DFT results

We ran HSE06 on monoclinic CsRbLi2Sn2S4 in Cm (remark: doubtful: it relaxed to a cell whose proportions differ from the given one's by over 8%; without LO-TO splitting) and found that its ω_max(Γ) is 442 cm-1.
When orthorhombic CdTiO3 in Pmc21 is calculated with r2SCAN (remark: without LO-TO splitting), the ω_max(Γ) is 784 cm-1. As measured, CdTiO3 (R-3) has a highest zone-centre phonon of 694 cm⁻¹ (powder, Raman spectroscopy).